DFT results

Formula & Space group & Case & experiment & Method & Remark & Result \\
\hline
Ca2PdBr6 & C2/m & - & - & r2SCAN+rVV10 & - & formation enthalpy -1.53 eV per atom \\
Co3F8 & P-1 & - & - & r2SCAN+U & - & D_calc 4.02 g/cm^3; energy relative to competing phases 29 meV atom⁻¹ \\
PbSnSSe & Pmm2 & Sb substituting for Se, 1 in 8 & - & GGA-PBE & - & a 4.270 Å; unit-cell parameter b 5.995 Å; unit-cell parameter c 4.468 Å; average distance from the impurity site to the 6 nearest atoms 3.101 Å; volumetric strain based on volume per atom 1.177 % \\
Cs2V2HBr5 & Ama2 & - & - & r²SCAN & - & D_calc 4.14 g/cm^3; energy relative to competing phases 46 meV atom⁻¹; cohesive energy 3.42 eV per atom \\
TlSbSe2 & Fd-3m & - & - & r²SCAN & - & D_calc 7.05 g/cm^3; energy relative to competing phases 33 meV atom⁻¹; cohesive energy 2.79 eV per atom; electronic DOS g(EF) 0.02 per eV per atom \\
TlCuBr4 & P4/m & - & - & HSE & - & calculated band gap Eg 0.38 eV \\
RaCuSi2O6 & P4/mmm & - & - & r²SCAN & - & D_calc 5.03 g/cm^3; cohesive energy 5.83 eV per atom \\
ordered Cd0.5Zn0.5S & R3m & Au at the Zn position, 1 in 7 & - & revPBE & doubtful: it includes the strain energy of another functional's geometry & ΔE_sub 2.82 eV \\
D022 MoNi3 & - & - & - & r²SCAN & - & D_calc 9.77 g/cm^3; energy relative to competing phases 28 meV atom⁻¹; cohesive energy 4.92 eV per atom; electronic DOS g(EF) 0.75 per eV per atom \\
K2HgSnSe4 & I-42m & - & - & r2SCAN+rVV10 & - & calculated smallest direct gap 2.00 eV \\
Cs2SnICl3 & Aem2 & - & - & at 0 K, r2SCAN+rVV10 & - & max. clamped EO coefficient rij 115.37 pm/V; maximum clamped electro-optic figure of merit n³r 904.6 pm/V; largest clamped electro-optic figure of merit n³r/ε with ε along the field 28.06 pm/V \\
LaBi3O4S2 & Pc & - & - & HSE & - & calculated band gap Eg 2.58 eV \\
ZnO & F-43m & - & ZnO (P63mc): highest zone-centre phonon 552 cm⁻¹ (the silent B1 mode, at 10 K, by inelastic neutron scattering, on a single crystal) & GGA-PBEsol & without LO-TO splitting & highest phonon wavenumber at q = 0 (without LO–TO splitting) 384 1/cm \\
fluorite PaO2 & - & - & - & r²SCAN & - & magnetic moment 0.00 Bohr magnetons per atom \\
Rb2CuFeCl6 & I4/mmm & - & - & HSE & - & atomic volume 25.3 A^3/atom \\
CoVO3 & P-1 & - & - & r2SCAN+U & - & max. atomic moment 2.53 μB \\
SnGe3Si8 & P3m1 & - & - & GGA-PBEsol & - & a 3.930 Å; unit-cell parameter c 19.54 Å \\
vacancy-ordered double perovskite Cs2SnBr6 & Fm-3m & - & - & r2SCAN+rVV10 & - & ΔE for Br(s) release 1.11 eV per atom; relative mass loss Δm/m0 for the first Br removal step 18.5 % \\
Hg2Ta3S6 & P-6m2 & - & - & vdW-DF-cx & - & atomic volume 21.0 A^3/atom \\
LiMnPdAs & Cmme & - & - & r²SCAN & - & formation enthalpy -0.46 eV per atom \\
K2NaZn3P3 & P-6m2 & - & - & r²SCAN & - & formation enthalpy -0.56 eV per atom \\
ordered KIn0.5Al0.5F4 & P1 & - & - & r²SCAN & - & static k value 5.9 \\
AgTi2NbS6 & R-3 & (2-1-16) surface & - & r2SCAN+rVV10 & - & work function 5.15 eV \\
RuNi & R-3m & Pt at the Ni position, under -0.8% of biaxial strain in the (0001) plane ({111} on the underlying cubic axes), 25% Pt & - & LDA & - & DOS within ~0.4 eV of EF 1.325 states/eV per atom \\
CdFeF5 & Immm & - & - & r²SCAN & - & max. atomic moment 3.98 μB; magnetisation μ0M 0.00 T; min(E_non-FM) − EFM -84 meV per magnetic atom \\
NbRuRhGa & P4mm & - & - & vdW-DF2 & - & calculated band gap Eg 0.00 eV \\
La5Ni4P5 & R-3m & - & - & GGA-PBE & - & D_calc 6.31 g/cm^3; energy relative to competing phases 10 meV atom⁻¹; cohesive energy 5.35 eV per atom; electronic DOS g(EF) 0.37 per eV per atom \\
AgAuS & Pbcm & - & AgAuS (petrovskaite): density 9.44 g/cm³ (X-ray density) & GGA-PBEsol & - & D_calc 7.98 g/cm^3 \\
ZnTeO4 & P2/c & - & - & GGA-PBEsol & without LO-TO splitting & highest phonon wavenumber at q = 0 (without LO–TO splitting) 757 1/cm \\
Be & P63/mmc & at 10 GPa & Be (P63/mmc) at ambient pressure: resistivity 3.58 μΩ cm (single crystal, along c, at normal temperature), electron–phonon coupling constant 0.24 (empirical value) & GGA-PBEsol & - & frequency of the lowest Γ-point optical mode (negative values denote imaginary frequencies) 497.2 1/cm; phonon resistivity ρph parallel to c at room temperature 3.401 uOhm cm; electron-phonon interaction constant lambda 0.153; electronic mean free path at room temperature 76.69 nm \\
Li4TiO4 & Cmcm & - & - & derived from G₀W₀@HSE06 & - & G0W0 correction to the HSE06 band gap 1.70 eV \\
ordered Sr0.5Ca0.5F2 & P4/mmm & - & - & GGA-PBEsol & - & compression modulus 80 GPa \\